DFT results

strontium subnitride (Sr$_{2}$N) in R$\bar{3}$m, No. 166 (with the lattice vectors of Ca$_{2}$N) was studied in DFT-PBEsol, where its elastic constant C13 equals 28.11 GPa, its elastic constant C33 equals 99.22 GPa, its elastic constant C44 equals 3.29 GPa and its Poisson's ratio (Hill average) equals 0.385. HgS$_{3}$Zn$_{2}$ in P3m1, No. 156 was studied in DFT-PBEsol, where its elastic constant C13 equals 48.61 GPa, its elastic constant C33 equals 131.7 GPa, its elastic constant C44 equals 23.14 GPa, its Poisson's ratio (Hill average) equals 0.337, its longitudinal speed of sound in a polycrystal equals 4.325 km/s and its transverse speed of sound in a polycrystal equals 2.144 km/s. Within DFT (r2SCAN), TiTaAl2 in P4/mmm is found to have an elastic constant C13 of 94.92 GPa, an elastic constant C33 of 218.2 GPa, an elastic constant C44 of 127.1 GPa, a Drude plasma energy (mean over directions) of 5.235 eV, a Drude plasma energy (in the basal plane) of 5.272 eV and a Drude plasma energy (along c) of 5.162 eV. NbW$_{3}$ in P4/mmm, No. 123 was studied in DFT (r2SCAN), where its elastic constant C13 equals 177.9 GPa, its elastic constant C33 equals 489.0 GPa, its elastic constant C44 equals 109.9 GPa, its Drude plasma energy (mean over directions) equals 7.000 eV, its Drude plasma energy (in the basal plane) equals 6.951 eV and its Drude plasma energy (along c) equals 7.098 eV. Within DFT-PBEsol, CHfNZr in P3m1, No. 156 is found to have an elastic constant C13 of 108.4 GPa, an elastic constant C33 of 546.0 GPa, an elastic constant C44 of 125.6 GPa, a Drude plasma energy (mean over directions) of 4.441 eV, a Drude plasma energy (in the basal plane) of 3.720 eV and a Drude plasma energy (along c) of 5.612 eV. Within DFT-PBEsol, zinc silicon nitride (ZnSiN$_{2}$) in R3m, No. 160 is found to have an elastic constant C13 of 97.32 GPa, an elastic constant C33 of 371.3 GPa, an elastic constant C44 of 76.81 GPa, a Poisson's ratio (Hill average) of 0.287, a longitudinal speed of sound in a polycrystal of 8.017 km/s and a transverse speed of sound in a polycrystal of 4.384 km/s. Al$_{2}$CuNi in P4/mmm, No. 123 was studied in DFT-PBEsol, where its elastic constant C13 equals 133.4 GPa, its elastic constant C33 equals 182.8 GPa, its elastic constant C44 equals 118.0 GPa, its Drude plasma energy (mean over directions) equals 6.599 eV, its Drude plasma energy (in the basal plane) equals 6.858 eV and its Drude plasma energy (along c) equals 6.048 eV. Within DFT-PBEsol, ScGaN2 in R-3m is found to have an elastic constant C13 of 103.8 GPa, an elastic constant C33 of 427.9 GPa, an elastic constant C44 of 83.40 GPa, a Poisson's ratio (Hill average) of 0.295, a longitudinal speed of sound in a polycrystal of 7.887 km/s and a transverse speed of sound in a polycrystal of 4.251 km/s. AlBP$_{2}$ in P$\bar{4}$m2, No. 115 was studied in DFT-PBEsol, where its elastic constant C13 equals 74.32 GPa, its elastic constant C33 equals 238.0 GPa, its elastic constant C44 equals 87.59 GPa, its Poisson's ratio (Hill average) equals 0.235, its Vickers hardness (empirical estimate) equals 11.24 GPa and its longitudinal speed of sound in a polycrystal equals 9.029 km/s. InBPSb in R3m (+3% biaxial strain in the (0001) plane) was studied in DFT-PBEsol, where its elastic constant C13 equals 28.90 GPa, its elastic constant C33 equals 163.6 GPa, its elastic constant C44 equals 36.95 GPa, its energy relative to the unstrained cell equals 18.35 meV/atom, its mean in-plane stress, positive in tension equals 4.467 GPa and its Poisson's ratio (Hill average) equals 0.220. Within DFT-PBEsol, TiWRuCu in P4mm is found to have an elastic constant C13 of 180.6 GPa, an elastic constant C33 of 285.7 GPa, an elastic constant C44 of 128.1 GPa, a Drude plasma energy (mean over directions) of 3.652 eV, a Drude plasma energy (in the basal plane) of 4.116 eV and a Drude plasma energy (along c) of 2.476 eV. NNbZr in P3m1, No. 156 was studied in DFT (r2SCAN), where its elastic constant C13 equals 117.4 GPa, its elastic constant C33 equals 406.7 GPa, its elastic constant C44 equals 94.59 GPa, its Drude plasma energy (mean over directions) equals 3.081 eV, its Drude plasma energy (in the basal plane) equals 2.844 eV and its Drude plasma energy (along c) equals 3.506 eV. Measurements on Li (Im-3m) find a plasma energy of 6.4 eV (by fitting optical data). hexagonal close-packed lithium was studied in DFT (r2SCAN), where its elastic constant C13 equals 4.26 GPa, its elastic constant C33 equals 29.84 GPa, its elastic constant C44 equals 4.02 GPa, its Drude plasma energy (mean over directions) equals 6.791 eV, its Drude plasma energy (in the basal plane) equals 6.797 eV and its Drude plasma energy (along c) equals 6.780 eV. AlGaN$_{3}$Sc in P3m1, No. 156 was studied in DFT-PBEsol, where its elastic constant C13 equals 93.92 GPa, its elastic constant C33 equals 505.0 GPa, its elastic constant C44 equals 118.3 GPa, its Poisson's ratio (Hill average) equals 0.244, its longitudinal speed of sound in a polycrystal equals 8.946 km/s and its transverse speed of sound in a polycrystal equals 5.202 km/s. When In (I4/mmm) at ambient pressure is measured, the C33 is 44.4 GPa (single crystal, 293 K), the C44 is 6.55 GPa (single crystal, 293 K), the longitudinal speed of sound is 2.56 km/s (polycrystal, 293 K) and the transverse speed of sound is 0.91 km/s. When In (tetragonal, I4/mmm) at ambient pressure is measured, the C13 is 41.2 GPa (single crystal) and the Poisson's ratio is 0.45. Within DFT-PBEsol, body-centered tetragonal indium (external pressure of 4 GPa) is found to have an elastic constant C13 of 61.43 GPa, an elastic constant C33 of 69.75 GPa, an elastic constant C44 of 19.08 GPa, a Poisson's ratio (Hill average) of 0.444, a longitudinal speed of sound in a polycrystal of 3.031 km/s and a transverse speed of sound in a polycrystal of 0.960 km/s. Within DFT (r2SCAN), LaI in P63/mmc is found to have an elastic constant C13 of 29.07 GPa, an elastic constant C33 of 76.22 GPa, an elastic constant C44 of 43.96 GPa, a Poisson's ratio (Hill average) of 0.212, a longitudinal speed of sound in a polycrystal of 3.619 km/s and a transverse speed of sound in a polycrystal of 2.187 km/s. Se$_{2}$SnZn in R3m, No. 160 was studied in PBE+D3(BJ), where its elastic constant C13 equals 11.82 GPa, its elastic constant C33 equals 36.04 GPa, its elastic constant C44 equals 8.52 GPa and its Poisson's ratio (Hill average) equals 0.279. Si$_{5}$Sn in I$\bar{4}$m2, No. 119 was studied in DFT-PBE, where its elastic constant C13 equals 49.76 GPa, its elastic constant C33 equals 128.0 GPa, its elastic constant C44 equals 60.38 GPa, its Poisson's ratio (Hill average) equals 0.227, its Vickers hardness (empirical estimate) equals 7.644 GPa and its longitudinal speed of sound in a polycrystal equals 6.741 km/s. AuPd$_{2}$Sn in P$\bar{6}$m2, No. 187 was studied in DFT-PBEsol (remark: doubtful: it relaxed to a cell whose proportions differ from the given one's by over 8%), where its elastic constant C13 equals 143.4 GPa, its elastic constant C33 equals 247.1 GPa, its elastic constant C44 equals 62.77 GPa, its Drude plasma energy (mean over directions) equals 5.150 eV, its Drude plasma energy (in the basal plane) equals 5.003 eV and its Drude plasma energy (along c) equals 5.431 eV. ZrVC2 in P4/mmm was studied in DFT-PBEsol, where its elastic constant C13 equals 109.0 GPa, its elastic constant C33 equals 578.0 GPa, its elastic constant C44 equals 163.2 GPa, its Drude plasma energy (mean over directions) equals 4.617 eV, its Drude plasma energy (in the basal plane) equals 4.161 eV and its Drude plasma energy (along c) equals 5.415 eV. Within DFT (r2SCAN), MoN$_{2}$Ti in P$\bar{6}$m2, No. 187 is found to have an elastic constant C13 of 137.0 GPa, an elastic constant C33 of 750.6 GPa, an elastic constant C44 of 215.4 GPa, a Drude plasma energy (mean over directions) of 2.007 eV, a Drude plasma energy (in the basal plane) of 2.268 eV and a resistivity times mean free path, ρλ (mean over directions) of 31.02 10⁻¹⁶ Ω m². Within DFT-PBEsol, CuRhTi$_{2}$ in P4/mmm, No. 123 is found to have an elastic constant C13 of 161.4 GPa, an elastic constant C33 of 200.8 GPa, an elastic constant C44 of 59.70 GPa, a Drude plasma energy (mean over directions) of 4.075 eV, a Drude plasma energy (in the basal plane) of 4.462 eV and a Drude plasma energy (along c) of 3.164 eV. GaN$_{3}$ScY in P3m1, No. 156 was studied in DFT-PBEsol, where its elastic constant C13 equals 100.6 GPa, its elastic constant C33 equals 378.6 GPa, its elastic constant C44 equals 79.84 GPa, its Poisson's ratio (Hill average) equals 0.318, its longitudinal speed of sound in a polycrystal equals 7.192 km/s and its transverse speed of sound in a polycrystal equals 3.718 km/s. Within DFT-PBEsol, HgMgS$_{2}$ in P$\bar{4}$m2, No. 115 (under uniaxial strain of -2% in the [001] direction) is found to have an elastic constant C13 of 52.28 GPa, an elastic constant C33 of 61.29 GPa, an elastic constant C44 of 23.84 GPa, an energy relative to the unstrained cell of 0.672 meV/atom, a uniaxial stress, positive in tension of -0.437 GPa and a Poisson's ratio (Hill average) of 0.373. MgSe$_{2}$Zn in P3m1, No. 156 was studied in DFT-PBEsol, where its elastic constant C13 equals 37.18 GPa, its elastic constant C33 equals 95.67 GPa, its elastic constant C44 equals 15.45 GPa, its Poisson's ratio (Hill average) equals 0.344, its longitudinal speed of sound in a polycrystal equals 4.362 km/s and its transverse speed of sound in a polycrystal equals 2.125 km/s. Experiment gives AlN (P63mc) at ambient pressure a C13 of 100 GPa, a C44 of 125 GPa, a Poisson's ratio of 0.25 (ceramic, 298 K), a longitudinal speed of sound of 10.4 km/s and a transverse speed of sound of 6.28 km/s (ceramic). Experiment gives AlN (wurtzite, P63mc) at ambient pressure a C33 of 395 GPa. aluminum nitride (AlN) (external pressure of 6 GPa) was studied in DFT-PBEsol, where its elastic constant C13 equals 130.6 GPa, its elastic constant C33 equals 374.3 GPa, its elastic constant C44 equals 112.3 GPa, its Poisson's ratio (Hill average) equals 0.274, its longitudinal speed of sound in a polycrystal equals 10.72 km/s and its transverse speed of sound in a polycrystal equals 5.981 km/s. Y2ScGaN4 in R-3m was studied in DFT-PBEsol, where its elastic constant C13 equals 97.27 GPa, its elastic constant C33 equals 361.3 GPa, its elastic constant C44 equals 84.76 GPa, its Poisson's ratio (Hill average) equals 0.300, its longitudinal speed of sound in a polycrystal equals 7.147 km/s and its transverse speed of sound in a polycrystal equals 3.817 km/s. AlAs$_{2}$Ga$_{2}$P in I$\bar{4}$m2, No. 119 was studied in DFT-PBEsol, where its elastic constant C13 equals 54.27 GPa, its elastic constant C33 equals 117.1 GPa, its elastic constant C44 equals 56.42 GPa, its Poisson's ratio (Hill average) equals 0.252, its Vickers hardness (empirical estimate) equals 6.739 GPa and its longitudinal speed of sound in a polycrystal equals 5.534 km/s. Within DFT-PBEsol, BCNbV in R3m, No. 160 is found to have an elastic constant C13 of 185.1 GPa, an elastic constant C33 of 448.1 GPa, an elastic constant C44 of 209.3 GPa, a Drude plasma energy (mean over directions) of 4.253 eV, a Drude plasma energy (in the basal plane) of 4.245 eV and a Drude plasma energy (along c) of 4.270 eV. Within DFT (LDA), BAl2P2As in I-4m2 is found to have an elastic constant C13 of 70.36 GPa, an elastic constant C33 of 190.8 GPa, an elastic constant C44 of 63.96 GPa, a Poisson's ratio (Hill average) of 0.265, a Vickers hardness (empirical estimate) of 8.492 GPa and a longitudinal speed of sound in a polycrystal of 7.433 km/s. hexagonal Li3Sb in P63/mmc was studied in DFT-PBEsol, where its elastic constant C13 equals 1.76 GPa, its elastic constant C33 equals 76.54 GPa, its elastic constant C44 equals 16.35 GPa, its Poisson's ratio (Hill average) equals 0.172, its longitudinal speed of sound in a polycrystal equals 4.539 km/s and its transverse speed of sound in a polycrystal equals 2.856 km/s. Within DFT-PBE, Al$_{2}$AsSb in P$\bar{4}$m2, No. 115 is found to have an elastic constant C13 of 42.60 GPa, an elastic constant C33 of 90.21 GPa, an elastic constant C44 of 44.03 GPa, a Poisson's ratio (Hill average) of 0.253, a Vickers hardness (empirical estimate) of 5.196 GPa and a longitudinal speed of sound in a polycrystal of 5.211 km/s.